Simulation summary

- face-centered cubic Al, +1% uniaxial strain along [001]: vdW-DF DOS within ~0.2 eV of EF 0.425 states/eV per atom, avg. Fermi velocity vF 14.50 10⁵ m/s, isotropically averaged Drude plasma energy 12.51 eV, in-plane Drude plasma frequency 12.48 eV, intraband plasma frequency ωp (E ∥ c) 12.56 eV, ⟨ρλ⟩ (orientational average) 5.048 10⁻¹⁶ Ω m²; vs measured: unstrained Al (Fm-3m): plasma energy 12.5 eV (298 K, intraband Drude strength, optical), plasma energy 12.5 eV (Drude fit to optical data), plasma energy 15.3 eV (Drude fit to optical data), product of resistivity and mean free path 7.6 10⁻¹⁶ Ω m² (single crystal, by Fuchs' model, residual resistivity against thickness)
- cubic Li2AuGa (F-43m): r2SCAN meta-GGA DOS within ~0.2 eV of EF 0.285 states/eV per atom, avg. Fermi velocity vF 10.82 10⁵ m/s
- AlB2-type ScB2 (P6/mmm): LDA (VWN) DOS within ~0.2 eV of EF 0.310 states/eV per atom, avg. Fermi velocity vF 5.982 10⁵ m/s
- hcp Hf: r2SCAN meta-GGA DOS within ~0.2 eV of EF 0.670 states/eV per atom, avg. Fermi velocity vF 4.256 10⁵ m/s, isotropically averaged Drude plasma energy 4.284 eV, in-plane Drude plasma frequency 4.215 eV, intraband plasma frequency ωp (E ∥ c) 4.420 eV, ⟨ρλ⟩ (orientational average) 14.05 10⁻¹⁶ Ω m²
- CaFeCoP2 (I-4m2), (100) surface, 7.6 Å film: PBE+D2 (remark: doubtful) DOS within ~0.2 eV of EF 0.944 states/eV per atom
- monoclinic Ge5C3 (Pm), at 3 GPa: DFT-LDA DOS within ~0.2 eV of EF 0.298 states/eV per atom
- rock-salt SnAs, -1% uniaxial strain along [001]: DFT (PBE) DOS within ~0.2 eV of EF 0.328 states/eV per atom, avg. Fermi velocity vF 14.53 10⁵ m/s, elastic strain energy 1.238 meV per atom, applied uniaxial stress (σ > 0 for tension) -1.571 GPa
- NaAu2 (Fd-3m): r2SCAN meta-GGA DOS within ~0.2 eV of EF 0.224 states/eV per atom